crystal & symmetry & case & functional & remark & result & expt. \\
\hline
silicon titanium oxynitride glass (Si$_{0.91}$Ti$_{0.09}$O$_{1.505}$N$_{0.33}$) & - & - & HSE06 hybrid DFT & a learned potential made the glass & theoretical gap with tail states 3.509 eV & - \\
orthorhombic platinum selenide Pt$_3$Se & Cmcm, orthorhombic & pressure: 4 GPa & r2SCAN meta-GGA & - & volume 16.5 Å³/atom & - \\
orthorhombic intermetallic Sc$_2$Zn$_3$Al$_3$ & Pmmm, orthorhombic & - & r2SCAN meta-GGA & metallic, and in good metals electrons carry most of the heat & bulk over shear modulus 1.35; longitudinal sound speed 6.22 km/s; transverse sound speed 3.80 km/s; mean sound speed 4.19 km/s; Debye temperature 489 K; minimum lattice thermal conductivity 1.2 W/(m K) & - \\
pyrite-type GeN$_2$ & - & (001)-plane biaxial strain: +1% & r2SCAN+D3(BJ) & - & lowest optical phonon at the zone centre (negative if imaginary) 222.7 cm⁻¹; mean electronic relative permittivity 6.757; long-wavelength refractive index (mean over directions) 2.599 & - \\
Y2NiIr2 & Immm & - & r2SCAN meta-GGA & - & width of hyperbolic range 0.00 eV; mean interband ε2 from 800 to 2500 nm 38 & - \\
MgAu2F8 & P21/c & - & r2SCAN meta-GGA & - & strongest infrared line 572 cm-1; strongest infrared line's intensity 689 km/mol; total infrared intensity 2270 km/mol; highest polar longitudinal frequency 660 cm-1 & - \\
BaAgNbS4 & P21/m & - & r2SCAN+rVV10 shifted to the HSE06 gap & - & onset of direct absorption at 1 per μm 2.79 eV; theoretical onset above band gap 0.16 eV; onset of direct absorption at 10 per μm 2.93 eV; direct absorption at 589 nm 0.00 per μm; efficiency of an ideal solar cell 0.5 μm thick by direct absorption 6.8 % & - \\
zinc-blende BeTe & - & - & r2SCAN's bands and phonons, by Fröhlich's formula & - & Fröhlich coupling α of the more strongly coupled carrier, with r2SCAN's phonons 0.2 & - \\
orthorhombic magnesium zinc oxide Mg$_2$ZnO$_3$ & Cmc2$_1$, orthorhombic & (100)-oriented surface, 9.8 Å thin film & HLE17 & - & surface electron affinity 3.13 eV & - \\
tetragonal ordered Mg$_{0.25}$Hg$_{0.25}$Zn$_{0.5}$S & I$\bar{4}$2m, tetragonal & - & r2SCAN meta-GGA & - & lattice thermal conductivity in its best direction at 300 K by the Boltzmann equation in r2SCAN 3.88 W/(m K) & - \\
orthorhombic cesium yttrium cadmium selenide CsYCdSe$_3$ & Cmcm, orthorhombic & r2SCAN+rVV10 optimized structure & HISS & - & theoretical least direct gap 3.55 eV & optical gap 2.54 eV (for light along the 11.1 Å axis, at an unstated temperature, by optical absorption, on a single crystal) \\
tetragonal intermetallic V$_2$Al$_3$ & P4/m, tetragonal & - & PBEsol+DMFT & - & largest lasting moment of a d shell in the paramagnet 0.357 μB; largest instantaneous moment of a d shell 1.903 μB; mass enhancement of the quasiparticles 1.359 & - \\
orthorhombic lanthanum gallium antimonide La$_2$GaSb & Cmcm, orthorhombic & - & r2SCAN+rVV10 & - & absorption of a small sphere in water (400 to 700 nm) 15 μm²/μm³; absorption of a small sphere in water (700 to 1350 nm) 5.2 μm²/μm³ & - \\
Ca2V2O7 & P-1 & - & r2SCAN meta-GGA & - & electronic permittivity 3.78; lowest optical vibration at Γ 63 cm⁻¹; highest vibration at Γ, with the longitudinal shift 992 cm⁻¹; mean frequency of the polar vibrations 161 cm⁻¹ & - \\
rhombohedral rubidium uranium plutonium oxide Rb$_2$U$_3$PuO$_{12}$ & R$\bar{3}$m, rhombohedral & - & r2SCAN meta-GGA & - & electron density of states mass 12 m_e; effective density of conduction states at 300 K 1.1e+21 per cm³; distance to the next conduction band of its spin 0.01 eV; distance to the conduction bottom of the other spin 0.01 eV; hole density of states mass 17 m_e; effective density of valence states at 300 K 1.7e+21 per cm³ & - \\
triclinic C$_{16}$H$_{28}$Cl$_2$N$_4$NiO$_8$ & P$\bar{1}$, triclinic & - & r2SCAN+rVV10 & - & mean Bader charge (N) -1.25 e; mean Bader charge (H) 0.07 e; mean Bader charge (Ni) 1.01 e; mean Bader charge (C) 0.25 e; mean Bader charge (O) -1.06 e; mean Bader charge (Cl) 3.30 e & - \\